Computed values

Se on Zn's site in MgZn2Se3 (space group Cc) (site 4a at 0.0 0.42 0.0) was studied in r²SCAN with HSE06 band edges, where its transition level above valence band (+2/+1) equals 0.32 eV, its transition level below conduction band (+2/+1) equals 2.46 eV, its transition level above valence band (+1/0) equals 0.70 eV, its transition level below conduction band (+1/0) equals 2.08 eV, its transition level above valence band (0/-1) equals 1.89 eV and its transition level below conduction band (0/-1) equals 0.89 eV.

Within PBEsol, BaMgLi$_2$V$_2$O$_8$ (space group P$\bar{3}$) is found to have a calculated smallest direct gap of 3.974 eV.

Ama2 Sr2SnS4(100) on P21/c As2Se3(010) was studied in r²SCAN+rVV10, where its work of separation equals 0.39 J/m², its shortest distance across equals 3.05 Å and its interface dipole equals -0.28 eV.

CdPO$_2$F (space group P2$_1$/m) was studied in HSE06+BSE, where its binding energy of the lowest direct exciton equals 0.624 eV and its energy of the lowest bright exciton equals 2.391 eV.

Within HSE06, InAl$_4$N$_5$ (space group P2$_1$) is found to have a calculated least direct gap of 4.21 eV, a calculated band gap with spin-orbit coupling of 4.21 eV, a density of 4.33 g/cm³ and an energy above competing phases of 33 meV/atom. In the lab, Al0.8In0.2N (alloy, P63mc) shows a band gap of 4.24 eV (film, along c, 300 K, spectroscopic ellipsometry).

amorphous Ti60Al16Te24 oxide was studied in r2SCAN (remark: a learned potential made the glass), where its static dielectric constant equals 24.374.

L21 Ru$_2$MnGe was studied in r2SCAN, where its bulk modulus equals 237 GPa.

Within r²SCAN+U, trirutile cobalt antimonate (at T = 600 K) is found to have a cubic forces at classical thermal displacements percent of harmonic of 18, a four phonon percent of heat carrying phonons scattering of 7 and a tunnelling percent of conductivity of 5.

Within PET-OMAD-S+D3(BJ) (machine-learned potential), Mg2Zn3O5 (space group I-4m2) is found to have a lowest optical phonon at the zone centre (negative if imaginary) of 88.64 cm⁻¹, a mean lattice thermal conductivity at 300 K of 25.95 W/(m K), a lattice thermal conductivity across the c axis at 300 K of 30.85 W/(m K) and a mean lattice thermal conductivity at 300 K with a single isotope of each element of 27.70 W/(m K).

SrNi(SO$_4$)$_2$ (space group R$\bar{3}$) was studied in r²SCAN+U, where its elastic constant (C11) equals 145 GPa, its elastic constant (C12) equals 44.7 GPa, its elastic constant (C13) equals 43.4 GPa, its elastic constant (C33) equals 85.8 GPa, its elastic constant (C44) equals 47.0 GPa and its elastic constant (C14) equals 11.1 GPa.

Within r²SCAN+rVV10, MgCdZn2Se4 (space group I-42m) is found to have an elastic constant (C11) of 74.4 GPa, an elastic constant (C12) of 50.7 GPa, an elastic constant (C13) of 50.9 GPa, an elastic constant (C33) of 79.9 GPa, an elastic constant (C44) of 28.6 GPa and an elastic constant (C66) of 31.6 GPa.

Y$_2$Cu$_3$Zn$_4$ (space group Fmmm) was studied in r2SCAN, where its unscreened plasma energy of free electrons equals 4.27 eV, its least unscreened plasma energy over polarisations equals 3.65 eV, its lowest plasmon equals 12.56 eV, its plasmonic quality −ε1/ε2 at 633 nm equals 0.59, its sunlight absorbed by an opaque piece equals 31 % and its daylight through a 10 nm film equals 20 %.

Rb$_2$Cu(CO$_3$)$_2$ (space group C2/m) was studied in r²SCAN shifted to the HSE06 gap, where its refractive index at 589 nm (at 3° from c) equals 1.53, its refractive index at 589 nm (nearly perpendicular to the bc plane) equals 1.60 and its refractive index at 589 nm (along b) equals 1.91.

Within HSE06, Ti$_8$O$_{13}$ (space group R$\bar{3}$) is found to have a sizes of the largest moments within atomic spheres (Ti) of 0.63 μB.

D022 TaNi$_3$ (space group I4/mmm) was studied in r2SCAN, where its mean phonon frequency (Ta) equals 137 cm-1 and its mean phonon frequency (Ni) equals 204 cm-1.

Within r2SCAN, ScRhP (space group P2$_1$/m) is found to have a states at the Fermi level per eV per atom of its element (Sc 3d) of 0.49, a states at the Fermi level per eV per atom of its element (Rh 4d) of 0.71 and a states at the Fermi level per eV per atom of its element (P 3p) of 0.30.

Within MACE-MPA-0 (machine-learned potential), CrMo$_2$WPt$_4$Pd$_4$ (space group Pmm2) is found to have a bulk modulus of 232 GPa.

parawollastonite (calcium metasilicate) (space group P2$_1$/c) was studied in r2SCAN, where its mean Bader charge (Ca) equals 1.63 e, its mean Bader charge (Si) equals 3.32 e and its mean Bader charge (O) equals -1.65 e.

Ti$_2$Rh (space group I4/mmm) was studied in HSE06, where its density of states within about 0.2 eV of the Fermi level equals 0.327 states/eV per atom and its mean Fermi velocity equals 5.465 10⁵ m/s.

Nickel at an interstitial site in ferroelectric orthorhombic zirconium dioxide was studied in HSE06, where its transition level above valence band (+4/+3) equals 0.45 eV, its transition level below conduction band (+4/+3) equals 5.06 eV, its transition level above valence band (+3/+2) equals 0.76 eV, its transition level below conduction band (+3/+2) equals 4.75 eV, its transition level above valence band (+2/+1) equals 2.84 eV and its transition level below conduction band (+2/+1) equals 2.67 eV.

I4$_1$/amd yttrium disilicide (103)/C2/c lanthanum niobate (010) was studied in r²SCAN+rVV10 (remark: this method failed a lab check: work of separation), where its work of separation equals 0.67 J/m².

BaLaAuTe$_3$(130) (space group Cmcm) (top layer Au, then BaTe, from the bulk band edges) was studied in HSE06, where its surface electron affinity equals 2.9 eV.

ScSb$_3$Se$_4$TeS (space group Pm) (under an applied pressure of 1.5 GPa) was studied in HSE06+D3, where its volume equals 26 Å³/atom.

Within r²SCAN with HSE06 band edges, silicon incorporated on the vanadium sublattice in TaVO$_5$ (space group P2$_1$/c) (Wyckoff 4e, x = 0.15, y = 0.74, z = 0.56) (remark: further charges may be stable) is found to have an emission width at 300 K (electron capture at charge 0) of 0.77 eV.

Within HSE06, SrMn$_2$F$_6$ (space group C2/m) is found to have a sizes of the largest moments within atomic spheres (Mn) of 4.20 μB.

Within HSE06+SOC, free holes in CaSeO$_4$·2H$_2$O (space group C2/c) (remark: The holes are so heavy that they may hop rather than move in bands, which the calculation assumes) is found to have a Seebeck coefficient at 900 K (doping 1e+18 per cm³) of 914 μV/K, a Seebeck coefficient at 900 K (doping 1e+19 per cm³) of 716 μV/K, a Seebeck coefficient at 900 K (doping 1e+20 per cm³) of 518 μV/K and a Seebeck coefficient at 900 K (doping 1e+21 per cm³) of 320 μV/K.

Within r²SCAN+rVV10, Cu$_2$HfI$_6$(1$\bar{1}$0) (space group P$\bar{1}$) is found to have a surface energy of 0.1 J/m2.

Fe5B3 (space group I4/mcm) was studied in r2SCAN, where its shear modulus equals 149 GPa, its Young's modulus equals 367 GPa, its Poisson ratio equals 0.23, its density equals 7.22 g/cm³, its hydrostatic bulk modulus equals 226 GPa and its universal anisotropy index equals 0.16.

Nb5W3 (space group P4/mmm) was studied in r2SCAN, where its colour CIELAB (L*) equals 80, its colour CIELAB (a*) equals 1, its colour CIELAB (b*) equals 1 and its colour CIELAB (C*) equals 2.

Within r²SCAN+rVV10, C$_8$H$_9$BrN$_2$O$_4$ (space group P$\bar{1}$) is found to have an electron density of states mass of 11 m_e, an effective density of conduction states at 300 K of 9.6e+20 per cm³, a distance to the next conduction band of 0.03 eV, a hole mass of 28 m_e, a hole density of states mass of 15 m_e and an effective density of valence states at 300 K of 1.4e+21 per cm³.

Within HSE06, Mg$_3$CrAu$_{12}$ (space group P4/mmm) is found to have a calculated band gap of 0.0 eV.

CaLaPS (space group R3m) (at T = 600 K) was studied in r²SCAN+rVV10, where its lattice thermal conductivity (a) equals 3.8 W/(m K), its lattice thermal conductivity (b) equals 3.8 W/(m K) and its lattice thermal conductivity (c) equals 2.3 W/(m K).